hexagonal MgB2 / PBEsol with the coupling to phonons / Sommerfeld coefficient γ: 2.59 mJ/(mol K²) [measured: Sommerfeld coefficient 2.529 mJ/(mol K²) (polycrystal, specific heat)]
La3Ni2B2N3 (I4/mmm) / PBEsol with the coupling to phonons / Sommerfeld coefficient γ: 13.08 mJ/(mol K²) [measured: Sommerfeld coefficient 26 mJ/(mol K²) (roughly, with some nitrogen vacancies, from the low-temperature heat capacity, on a polycrystal)]